* TiV₂Co₆Sn₃ (Immm, #71), at 8 GPa: PBEsol+DMFT electronic heat capacity coefficient γ 111.64 mJ/(mol K²)
* Nb₂Co (P-3m1, #164): PBEsol+DMFT electronic heat capacity coefficient γ 23.424 mJ/(mol K²)
* Rh₆NiAl₅ (0 1 0) surface (Cmmm, #65), 12.6 Å film: PBEsol+DMFT electronic heat capacity coefficient γ 35.75 mJ/(mol K²)
* ordered Ti₀.₅Hf₀.₅S₀.₅Se₁.₅ (P3m1, #156): PBEsol+DMFT electronic heat capacity coefficient γ 0.441 mJ/(mol K²)
* Hf₄Ni₄Bi₃Sb (Fmm2, #42): PBEsol+DMFT electronic heat capacity coefficient γ 16.16 mJ/(mol K²)
* ordered Ba₀.₅Sr₀.₅LaTi₂O₆ (I4/mmm, #139): PBEsol+DMFT electronic heat capacity coefficient γ 10.87 mJ/(mol K²)
* Ti₂TaSn (Fm-3m, #225): PBEsol+DMFT electronic heat capacity coefficient γ 9.380 mJ/(mol K²)
* CoCu₃ (I4/mmm, #139): PBEsol+DMFT electronic heat capacity coefficient γ 87.20 mJ/(mol K²)
* Ni3CoPt4 (C2/m): PBEsol+DMFT electronic heat capacity coefficient γ 68.240 mJ/(mol K²)
* Sc₂TiZn₃ (1 1 0) surface (P4/mmm, #123), 4.6 Å film: PBEsol+DMFT electronic heat capacity coefficient γ 29.328 mJ/(mol K²)
* HfTiZr2O2 (P1), at 3 GPa: PBEsol+DMFT electronic heat capacity coefficient γ 4.770 mJ/(mol K²)
* VCuPd2 (I-4m2): PBEsol+DMFT electronic heat capacity coefficient γ 26.964 mJ/(mol K²)
* W₂MoC₂Si (Cm, #8): PBEsol+DMFT electronic heat capacity coefficient γ 3.174 mJ/(mol K²)
* AgTaWMo (Pm, #6): PBEsol+DMFT electronic heat capacity coefficient γ 8.020 mJ/(mol K²)
* YFe₂C₆ (P-31m, #162): PBEsol+DMFT electronic heat capacity coefficient γ 23.274 mJ/(mol K²)
* Co3NiSi8 (Pm-3m): PBEsol+DMFT electronic heat capacity coefficient γ 13.66 mJ/(mol K²)
* MoO₂I₂ (C2/c, #15), at 4 GPa: PBEsol+DMFT electronic heat capacity coefficient γ 1.850 mJ/(mol K²)
* kagome FeGe, +3% uniaxial strain along [0001]: PBEsol+DMFT electronic heat capacity coefficient γ 53.50 mJ/(mol K²); vs experiment: FeGe (P213): Sommerfeld coefficient = 10.6 mJ/(mol K²) (at low temperatures, from the heat capacity, on single crystals)
* MgFe2B2 (I4/mmm): PBEsol+DMFT (remark: not the ground state) electronic heat capacity coefficient γ 28.155 mJ/(mol K²)
* Cr₅Ir (P4/mmm, #123), at 4 GPa: PBEsol+DMFT electronic heat capacity coefficient γ 18.984 mJ/(mol K²)
* FeMg₆Ge₂ (P-62m, #189), -4.5% biaxial strain in the (11-20) plane, other dimensions held: PBEsol+DMFT electronic heat capacity coefficient γ 107.28 mJ/(mol K²)
* ordered TiSbTe₀.₅Se₀.₅ (Imm2, #44), at 0.5 GPa: PBEsol+DMFT electronic heat capacity coefficient γ 1.212 mJ/(mol K²)
* La₂MnIr₃P₄ (P-4m2, #115): PBEsol+DMFT electronic heat capacity coefficient γ 17.83 mJ/(mol K²)
* V₂Sn₃S₆Se₄ (P3m1, #156), +3% uniaxial strain along [11-20], other dimensions held: PBEsol+DMFT electronic heat capacity coefficient γ 95.00 mJ/(mol K²)
* LaIrRh (Imma): PBEsol+DMFT electronic heat capacity coefficient γ 3.267 mJ/(mol K²)
* ZnV₂Se₄ (C2/m, #12), +1.5% biaxial strain in the (001) plane: PBEsol+DMFT electronic heat capacity coefficient γ 26.747 mJ/(mol K²)
* Co₂Se (Cmcm, #63), on the lattice of Co2Te: PBEsol+DMFT electronic heat capacity coefficient γ 18.645 mJ/(mol K²)
* Co₂NiRu₅ (I4/mmm, #139): PBEsol+DMFT electronic heat capacity coefficient γ 40.320 mJ/(mol K²)
* MgZr₃Ir₂NiIn₂ (Amm2, #38): PBEsol+DMFT electronic heat capacity coefficient γ 15.039 mJ/(mol K²)
* Sc₂RuIr (Cmmm, #65): PBEsol+DMFT electronic heat capacity coefficient γ 4.356 mJ/(mol K²)
* ZrCo₂Ga Heusler alloy, +1% biaxial strain in the (001) plane: PBEsol+DMFT electronic heat capacity coefficient γ 22.104 mJ/(mol K²)
* Rh₂Ni₃ (Immm, #71): PBEsol+DMFT electronic heat capacity coefficient γ 32.355 mJ/(mol K²)